DFT results

WAg2Ni (P4/mmm) was studied in PET-OMat-S (machine-learned potential), where its average volume per atom equals 16 A^3/atom.
Within HSE06+D3(BJ), O (P41212) is found to have an average volume per atom of 19 A^3/atom.
Within r²SCAN, Ca3CrTa3N8 (R-3m) is found to have an average volume per atom of 12 A^3/atom.
Within r²SCAN, Fe2B (Fddd) is found to have an average volume per atom of 9 A^3/atom. As measured, Fe2B (I4/mcm) has a volume of 9.24 Å³/atom (diffraction).
Within r²SCAN, a substitutionally disordered alloy of Zn0.867Pb0.133S (F-43m) is found to have an average volume per atom of 21 A^3/atom.
Within WC, PbHfO3 (R3m) (-2.25% isotropic strain within the (0001) plane) is found to have an average volume per atom of 14 A^3/atom. In the lab, unstrained PbHfO3 (Pbam) shows a volume of 13.97 Å³/atom (diffraction).
Within r²SCAN, CaRuGa5 (P4/mmm) is found to have an average volume per atom of 18 A^3/atom.
Within r²SCAN, MgGa2GeN4 (I-42m) is found to have an average volume per atom of 12 A^3/atom.
Cu2InAlO4 (P2/m) (-0.5% isotropic strain within the (100) plane) was studied in r²SCAN, where its average volume per atom equals 12 A^3/atom.
Within r²SCAN, Y3NiHg2In3 (P-62m) is found to have an average volume per atom of 23 A^3/atom.
MnFeCo2Ni (Fmm2) (-2.4% isotropic strain within the (001) plane) was studied in PBEsol, where its average volume per atom equals 10 A^3/atom.
CsNiInF6 (Imma) was studied in r²SCAN+U, where its average volume per atom equals 17 A^3/atom.
Within PBEsol, Sr2W3O8 (C2/m) (-1.2% biaxial strain in the (010) plane) is found to have an average volume per atom of 13 A^3/atom.
LaO2 (Amm2) was studied in PET-OMat-S (machine-learned potential), where its average volume per atom equals 16 A^3/atom.
GdRu4B4 (I41/acd) was studied in r²SCAN, where its average volume per atom equals 12 A^3/atom.
Within HISS, zircon-type ScVO4 (I41/amd) is found to have an average volume per atom of 12 A^3/atom. In experiments on it, the volume is 11.79 Å³/atom (296 K, diffraction).
Within r²SCAN, Ca2PdH4 (I4/mmm) is found to have an average volume per atom of 12 A^3/atom.
CuMg2F6 (P42/mnm) was studied in r²SCAN, where its average volume per atom equals 11 A^3/atom.
Within r²SCAN, Ti5Fe4Hg2 (I4/mmm) is found to have an average volume per atom of 15 A^3/atom.
Within r²SCAN, Hf2Ni3CuAl2 (P3m1) is found to have an average volume per atom of 14 A^3/atom.
Within r²SCAN, CaAgTeF (P4/nmm) (ε_[001] = -1%, uniaxial) is found to have an average volume per atom of 21 A^3/atom.
Within HSE06, TaNbW10 (P-1) is found to have an average volume per atom of 16 A^3/atom.
A substitutionally disordered alloy of Mg0.636Zn0.364Te (P63mc) was studied in r²SCAN+rVV10, where its average volume per atom equals 31 A^3/atom.
Within HSE06, ZnPb3O4 (Amm2) (remark: doubtful: two programs disagree under PBEsol) is found to have an average volume per atom of 20 A^3/atom.
Within PET-OMat-S (machine-learned potential), CSi3 (P-6m2) is found to have an average volume per atom of 15 A^3/atom.
Within r²SCAN, Fe3Mo3Pt2 (R32) (remark: doubtful: it relaxed to a cell whose proportions differ from the given one's by over 8%) is found to have an average volume per atom of 14 A^3/atom.
Li2PbO3 (C2/c) was studied in r²SCAN, where its average volume per atom equals 11 A^3/atom.
Within r²SCAN, ReO2 (Pbcn) is found to have an average volume per atom of 10 A^3/atom. In experiments on it, the volume is 10.41 Å³/atom (diffraction).
Y3Pd2Cu (P4/mmm) was studied in r²SCAN+SOC, where its average volume per atom equals 21 A^3/atom.
Pd6Bi (R-3m) was studied in r²SCAN, where its average volume per atom equals 16 A^3/atom.
ThMn3Au2 (P6/mmm) was studied in r²SCAN, where its average volume per atom equals 19 A^3/atom.
Within r²SCAN, Ca10Al6Si13N30 (P1) is found to have an average volume per atom of 12 A^3/atom.